compound, symmetry, case, theory, result, measured
Na2BeO2, I4/mmm, -, SevenNet-l3i5 (machine-learned potential), G_VRH 22.69 GPa; Young's modulus (Voigt–Reuss–Hill average) 58.74 GPa; elastic stiffness coefficient c11 79.49 GPa; elastic stiffness coefficient c12 17.15 GPa; elastic stiffness coefficient c13 24.05 GPa; elastic stiffness coefficient c33 163.9 GPa, -
Al5CrO6(OH)6, P2_1/m, -, r2SCAN+U, shear modulus of elasticity 117 GPa; elastic modulus (E) 279 GPa, -
Ba2BiBrCl6, Immm, -, r2SCAN+rVV10, ΔEf -2.16 eV per atom, -
NaHoTi2O6, Pmc2_1, -, "r2SCAN, of the electrons alone, at long wavelengths", refraction index 2.296; birefringence 0.057, -
spinel MnO2, -, -, a test of r2SCAN+U's magnetic order (no splitting calculated), mean AM spin splitting at the HSE06 level 0.000 eV, -
SiB2O5, P1, -, r2SCAN+rVV10, ΔEf -2.70 eV per atom, -
AlB2N3, P-62m, (0001) surface, r2SCAN+D4, VBM depth below vacuum 5.35 eV, -
LiTl2O2F3, P-3m1, -, r2SCAN+rVV10, volume 18.1 A^3/atom, -
hcp Ti, -, -1.6% (0001) biaxial strain, GGA-PBEsol, unit-cell parameter a 2.856 Å; c lattice constant 4.651 Å; calculated density 4.840 g/cm³; mean nearest-neighbor separation 2.851 Å; smallest first-neighbour distance of titanium 2.851 Å; largest Ti–ligand distance in the first coordination shell 2.856 Å, "unstrained Ti (P63/mmc): a = 2.951, c = 4.683 Å (polycrystal, X-ray diffraction); unstrained Ti (hcp, P63/mmc): density 4.49 g/cm³"
antifluorite Mg2Sn, -, +1.5% (001) biaxial strain, PBE+SOC, N(E) within ~0.2 eV of EF 0.096 states/eV per atom, -
In4PAs3, Cmm2, "neutral native In interstitial (In_i), 32-atom simulation cell, with respect to the elemental phases", GGA-PBE, energy of formation 2.36 eV, -
Sc2GaN3, Immm, -, GGA-PBEsol, θD from the mean sound velocity 743.9 K, -